[HSE06+D3] Ge2As2S6ClF in P3, No. 143: theoretical VBM–CBM gap = 3.34 eV
[G0W0 from r2SCAN] CsCdInTe3 in C2/c, No. 15, at the r2SCAN+rVV10 geometry: theoretical VBM–CBM gap = 2.59 eV; vs experiment: band gap 1.78 eV (direct)
[LDA] K2CdGeSe4, (100) film, about 8 Å thick (on the ordered crystal's own axes), with Te for the outermost Se: theoretical VBM–CBM gap = 1.40 eV
[HSE06] NaPb2CeS4 in P2/m, No. 10: theoretical VBM–CBM gap = 2.17 eV
[LDA] Mg2TiGeO6 in C2/m, No. 12, superlattice, 1/1 stacking: theoretical VBM–CBM gap = 2.31 eV
[M06] In2AlP2As in P3m1, -4.5% biaxial strain in the (0001) plane: theoretical VBM–CBM gap = 2.16 eV
[HSE06] CrTa2Se2S4 in R3m: theoretical VBM–CBM gap = 0.00 eV
[r2SCAN+D3(BJ)] CeH2P2O6 in P-3m1, No. 164: theoretical VBM–CBM gap = 1.69 eV
[HSE06] Ca2MgBeSb2H2 in P3m1, No. 156, superlattice, 1/1 stacking: theoretical VBM–CBM gap = 1.55 eV
[G0W0 with spin-orbit coupling] zirconium(IV) oxide in C2/m, No. 12: theoretical VBM–CBM gap = 6.74 eV; vs experiment: ZrO2 (P21/c): band gap 5.5 eV
[GW (G0W0 from r2SCAN)] Sr2HgAsSb in Cmc21, +1% biaxial strain in the (001) plane: theoretical VBM–CBM gap = 0.41 eV
[HSE06] KPdRhF6 in Imma, No. 74: theoretical VBM–CBM gap = 3.19 eV
[HSE06] uranous-uranic oxide in P-31m, No. 162 (remark: doubtful): theoretical VBM–CBM gap = 0.00 eV; vs experiment: U3O8 (Amm2): band gap 1.89 eV (film, UV-vis spectroscopy)
[r2SCAN] VAsO4 in Pbcn, No. 60: theoretical VBM–CBM gap = 2.91 eV
[r2SCAN] MnRuAs in P-62m, No. 189: theoretical VBM–CBM gap = 0.00 eV
[r2SCAN] Zr4NiGa in P4/mcc, No. 124, (101) face, 6.1 Å thick: theoretical VBM–CBM gap = 0.00 eV
[HSE06] SrLaSi4 in I-4m2, No. 119: theoretical VBM–CBM gap = 0.00 eV
[HSE06] In3AlSe4 in P3m1: theoretical VBM–CBM gap = 1.60 eV
[MN12-SX] BeOsSi in I4mm, No. 107: theoretical VBM–CBM gap = 1.21 eV
[G0W0 with spin-orbit coupling] CsLi2Tl2ScF8 in P-3m1, No. 164: theoretical VBM–CBM gap = 7.92 eV
[HSE06] Cu2FeScO4 in P-3m1, No. 164: theoretical VBM–CBM gap = 2.03 eV
[G0W0 with spin-orbit coupling] tin hexathiohypodiphosphate in R-3, No. 148: theoretical VBM–CBM gap = 2.37 eV
[HSE06] Ag2SF in Imma, No. 74: theoretical VBM–CBM gap = 0.00 eV
[HSE06] AgInAl4Se8 in C2: theoretical VBM–CBM gap = 1.77 eV